Simulation summary

Sr2AsCl (R-3m) was studied in optB88-vdW, where its cell volume per atom equals 30.9 Å³/atom.

monoclinic Sn₆S₃TeSe₂ (Cm) was studied in PET-MAD-S 1.6 (machine-learned potential), where its cell volume per atom equals 27.8 Å³/atom.

rhombohedral Sc₃WRe₅ (R3̄m) was studied in r²SCAN, where its cell volume per atom equals 17.3 Å³/atom.

orthorhombic Zn₂SnPbAs₂Sb₂ (Ama2) was studied in r²SCAN, where its cell volume per atom equals 29.0 Å³/atom.

Within PBEsol, InGaO3 (R3c) (-0.75% biaxial strain in the (0001) plane) is found to have a cell volume per atom of 10.9 Å³/atom. Measurements on unstrained InGaO3 (P63/mmc) find a volume of 11.42 Å³/atom (diffraction).

tetragonal YCu₄Si₃ (P4/mmm) was studied in r²SCAN, where its cell volume per atom equals 14.9 Å³/atom.

Within MS-B86bl, tetragonal Mg₅Co (P4/mmm) is found to have a cell volume per atom of 19.8 Å³/atom.

CuAu-type CuGaS₂ was studied in LDA, where its cell volume per atom equals 17.7 Å³/atom. When CuGaS2 (I-42d) is measured, the volume is 18.75 Å³/atom (diffraction).

triclinic C₇H₅N₃O₆ (P1̄) was studied in LDA, where its cell volume per atom equals 9.4 Å³/atom. Measurements on it find a volume of 10.99 Å³/atom (293 K, diffraction).

monoclinic Ag₂PbSiS₂Se₂ (C2) was studied in PBEsol, where its cell volume per atom equals 22.8 Å³/atom.

Within r²SCAN, rhombohedral K₂CaP₂O₆ (R3̄m) is found to have a cell volume per atom of 15.1 Å³/atom.

Within EAM (force field), cubic AlPd₃ (Pm3̄m) is found to have a cell volume per atom of 15.2 Å³/atom.

Within r2SCAN+rVV10, orthorhombic BaCu₂SnSe₄ (Ama2) is found to have a cell volume per atom of 26.1 Å³/atom. Experimentally, it has a volume of 26.37 Å³/atom (298 K, diffraction).

FrAgCu2Se2 (C2/m) was studied in r2SCAN+D3(BJ), where its cell volume per atom equals 31.0 Å³/atom.

Within r²SCAN, monoclinic ordered Ca₂In₀.₅Al₀.₅ (C2/c) is found to have a cell volume per atom of 32.3 Å³/atom.

Within r2SCAN+U, trigonal Ba₂CuPtO₆ (P3̄m1) is found to have a cell volume per atom of 14.4 Å³/atom.

Within r²SCAN, tetragonal ordered AcLa₂O₄I₀.₅Br₀.₅ (I4/mmm) is found to have a cell volume per atom of 21.3 Å³/atom.

Within r2SCAN+rVV10, orthorhombic MnFePt₂Ni₄ (C222) is found to have a cell volume per atom of 12.3 Å³/atom.

tetragonal Zr₂CN (I4₁/amd) was studied in r²SCAN, where its cell volume per atom equals 12.6 Å³/atom.

Within HSE06, tetragonal Ti₂Nb₂N₃ (I4/mmm) is found to have a cell volume per atom of 11.1 Å³/atom.

Within MS1, tetragonal La₂AsTe (P4/mmm) is found to have a cell volume per atom of 31.6 Å³/atom.

monoclinic Y₂TeSeF₂ (C2/m) (+1% equibiaxial strain in (010)) was studied in LDA, where its cell volume per atom equals 21.6 Å³/atom.

Within r²SCAN, IrAl2 (Cmcm) is found to have a cell volume per atom of 15.1 Å³/atom.

Within rev-vdW-DF2, YSi2 (P6/mmm) is found to have a cell volume per atom of 19.0 Å³/atom. Measurements on it find a volume of 17.53 Å³/atom (diffraction).